magnesium dititanate (MgTi2O5) in C2/c / r2SCAN / specific heat at constant volume at 298 K 0.729 J/(g K)
Ge2N2O in I4/mmm / WC / ΔH_f -0.39 eV/atom
rucklidgeite (PbBi2Te4) / r2SCAN+rVV10 and r2SCAN / Fröhlich polaron constant α of conduction electrons 0.339 / E_b (electron polaron) 5.0 meV / polaron mass for electrons 0.15 mₑ / dimensionless Fröhlich hole–phonon coupling constant 0.368 / hole-polaron binding energy E_b 5.4 meV / m_pol (holes) 0.18 mₑ
cubic SiC2N4(100) covered by orthorhombic BiF3(010) / r2SCAN+rVV10 / minimum interfacial distance 1.61 angstrom
Cs3NdSm2Te6 in C2/m / r2SCAN+rVV10 / electron effective mass m_e* along the b direction 0.41 mₑ / electron effective mass along the a axis 0.41 mₑ / out-of-plane (⊥ ab) electron effective mass m* 0.63 mₑ
La5O2NS4 in C2/m / r2SCAN / frequency-pressure slope of the highest phonon mode 4.8 cm-1/GPa / −d ln ω_max/d ln V 0.74 / lowest mode gamma of vibrations at 50 cm-1 or higher 0.69 / B 81 GPa
Ba3In2OsO9 in Immm / r2SCAN / net magnetization 0.13 Bohr magnetons per atom
Ru2WGa in P4/mmm / r2SCAN (remark: metallic, and in good metals electrons carry most of the heat) / bulk/shear modulus ratio 2.35 / longitudinal sound velocity 5.67 km s⁻¹ / transverse acoustic velocity 2.95 km s⁻¹ / Debye-averaged speed of sound 3.31 km s⁻¹ / Debye temperature T_D 408 K / lower limit of lattice thermal conductivity 1.1 W/(m·K)
Tm3U2O10 in C2/m / r2SCAN+U / m_h* (3° from c*) 4.6 mₑ / hole effective mass along b 8.3 mₑ
RaMn2P2 in I4/mmm / r2SCAN / magnetic ordering temperature in the mean-field approximation 1210 K / Curie–Weiss θ -2930 K / spin wave (SW) bandwidth W_SW 146 meV / maximum magnon propagation speed 39 km s⁻¹
BaMgCdAs2 in P3m1 / r2SCAN+rVV10 / occupation n_4p per As atom 4.9 / normalized first moment of the occupied As 4p projected density of states about the VBM -1.88 eV
Cu3AsS2.5Se1.5 in I-42m, random alloy / HSE06 / calculated E_g^dir 0.45 eV
2H-WSe2 in P63/mmc, vacancy of W next to interstitial H / r2SCAN / (0/+1) donor level above the valence band -0.15 eV / (-1/0) acceptor level above the valence band 0.21 eV / (-2/-1) double acceptor level above the valence band 0.79 eV
DyYN2 in P4/mmm / r2SCAN / m_e* 0.20 mₑ
TlPbUCl6 in P-31c / r2SCAN+U / m_e* 2.30 mₑ
NaCr3O8 in C2/m / HSE06 / calculated band gap 3.15 eV
Ce2Ru2Pb in Cmmm / r2SCAN / imaginary part of the interband dielectric function at 0.5 eV 53 / imaginary part of the interband dielectric function at 0.75 eV 34 / imaginary part of the interband dielectric function at 1 eV 32 / imaginary part of the interband dielectric function at 1.25 eV 35 / imaginary part of the interband dielectric function at 1.5 eV 38 / imaginary part of the interband dielectric function at 2 eV 32
stannite-type Cu2CoGeSe4 / HSE06 / calculated E_g^dir 1.33 eV
UV2 in Fd-3m, [001] axis strained by +4.5%, remaining dimensions unchanged / r2SCAN+SOC / density of states within about 0.2 eV of the Fermi energy 1.902 states/eV per atom / strain energy per atom 22.34 meV/atom / stress along the uniaxial loading direction (positive for tension) 9.228 GPa
Si7C in I-42m / MEAM (force field) / volume 17.6 Å³ per atom
Ba2NF in R-3m / r2SCAN / lowest q = 0 optical phonon frequency ν_opt (minus sign if imaginary) 53.96 cm-1
a-O0.625Al0.25Si0.125, Cr at the Si position, site-averaged / HSE06 (remark: this method failed its lab check; a learned potential made the glass; HSE06 spreads holes too much in silica) / effective Hubbard U in charge state 0 1.72 eV / effective Hubbard U in charge state -1 2.07 eV
C6H8O5 in P2/c, 1 GPa / HSE06+D3 / length of lattice vector a 13.17 angstrom / cell length b 3.513 angstrom / cell parameter along the c axis 16.54 angstrom / D_calc 1.778 g/cm³ / average nearest-neighbor distance 1.087 angstrom / distance from carbon to the closest atom in its first coordination shell 1.079 angstrom; vs experiment: C6H8O5 (P2/c): a = 13.487 Å (single crystal, 203 K, single-crystal X-ray diffraction, on the paper's own axes)
amorphous Si2N2O, Gd on Si's site / HSE06 (remark: this method failed its lab check in oxides; a learned potential made the glass) / site-to-site standard deviation of the ε(0/-1) transition level relative to the valence band maximum 0.13 eV
GaAl3P4 in P3m1 / r2SCAN+D3(BJ) / one-third of the trace of the high-frequency dielectric tensor 7.864 / n_avg (long-wavelength limit, mean over directions) 2.804 / refractive index difference n_e − n_o 0.045
ZnMnGa4Se8 in C2 / HSE06 / ion-clamped dielectric constant 6.40 / n 2.53 / optical birefringence 0.032 / reflectance in the transparent region below the gap 0.188 / electronic polarizability α_e 51.9 Å³ per formula unit
La4NiCo3O12 in P-1 / r2SCAN+U shifted to the HSE06 gap / long-wavelength index of refraction 2.63 / ion-clamped dielectric constant 6.94 / real refractive index (589 nm) 3.50 / Δn (long-wavelength limit) 0.176 / double refraction for 589 nm light 0.702 / direct absorption onset at α = 1 μm⁻¹ 2.04 eV
Fm-3m TiC(100) on P4/nmm PrOBr(001) / r2SCAN+rVV10 / minimum interfacial distance 3.34 angstrom / interfacial dipole energy 0.21 eV
Mg2CuGa in P21/m / r2SCAN / distance between the nearest copper and gallium atoms 2.49 angstrom / distance between the nearest magnesium and copper atoms 2.70 angstrom
LiAcMgSe3 in P21/m / r2SCAN / hole effective mass along [101] 0.39 mₑ / hole effective mass along b 2.0 mₑ / hole effective mass at 5° from [10−1] 5.5 mₑ
a-B0.33Si0.31Ca0.27Al0.09O1.52 / r2SCAN+rVV10 (remark: a learned potential made the glass) / harmonic specific heat at 500 K 0.996 J/(g K) / harmonic specific heat at 600 K 1.06 J/(g K)
Pt2SbS6 in C2/m / r2SCAN+rVV10 / electronic DOS at the Fermi energy 0.29 per eV per atom